Calculated properties

Formula; Space group; Case; Theory; Remark; Result; measured
cubic Sr3SnO(100)/hexagonal Ti2AlC(0001) interface; -; -; r²SCAN+rVV10; -; "work of separation 2.07 J/m²; shortest distance across 2.90 Å; contact potential -1.52 eV"; -
Rb1 S3 Si1 Tl1; C2/m; -; r²SCAN+rVV10; -; computed band gap 2.68 eV; -
Cs3 La2 Np1 Se6; C2/m; Mössbauer hyperfine parameters of 237Np; r²SCAN+rVV10; -; isomer shift against NpAl2 (Np) 24 mm/s; -
C4H4ClNOS; P2_1/c; -; r²SCAN+rVV10; -; "field gradient Vzz (Cl) 37.5 ×10²¹ V/m²; field gradient's asymmetry (Cl) 0.09; quadrupole coupling size (Cl) 74.1 MHz; highest NQR line (Cl) 37.1 MHz"; -
α-tellurium(IV) oxide; -; -1.2% uniaxial strain parallel to [100]; HSE06; -; computed smallest direct gap 4.226 eV; unstrained TeO2 (alpha-TeO2 (paratellurite), P41212): smallest direct gap = 3.79 eV (powder, diffuse reflectance spectroscopy)
Hf6SnSb; Pm-3; -; r2SCAN; -; "nearest neighbours (Hf–Hf) 2.77 Å; nearest neighbours (Hf–Sb) 3.11 Å; nearest neighbours (Hf–Sn) 3.11 Å"; -
BaSrScBiO6; R3; -; LAK; -; computed band gap 2.33 eV; -
Pb3Cr2(PO4)4; P21/c; -; r²SCAN+U; -; "energy above hull 0.0 meV/atom; density 5.47 g/cm³; formation energy with spin-orbit coupling -2.294 eV/atom"; -
Ni2 Sc1 Sn3; I4/mmm; -; r2SCAN; -; "mean Bader charge (Sc) 1.59 e; mean Bader charge (Ni) -0.68 e; mean Bader charge (Sn) -0.08 e"; -
Na1 Pa1 S4 Tl2; P2/m; -; r²SCAN+rVV10; -; "hole mass (at 4° from the normal to the ab plane) 0.36 m_e; hole mass (along b) 1.2 m_e; hole mass (at 4° from a) 2.6 m_e"; -
C3 Mo2 Nb2; C2/m; -; PBEsol with the coupling to phonons; -; Sommerfeld coefficient γ 13.30 mJ/(mol K²); -
CuGa3P2Se2; P-4m2; -; HSE06+SOC; -; undoped Seebeck coefficient (900 K) -560 μV/K; -
iron orthovanadate (FeVO4); C2/m; -; PBEsol; "not the ground state; doubtful"; lowest optical phonon at the zone centre (negative if imaginary) 114.2 cm⁻¹; -
Al1 Mg1 S7 Y3; P6_3; -; r²SCAN+SOC; -; r2SCAN gap with the coupling 2.90 eV; -
boron antimonide (BSb); F-43m; -; r²SCANh; -; energy of formation 0.29 eV/atom; -
La1 Pt2 Y2; P4/mbm; -; r2SCAN; -; states at the Fermi level 0.93 per eV per atom; -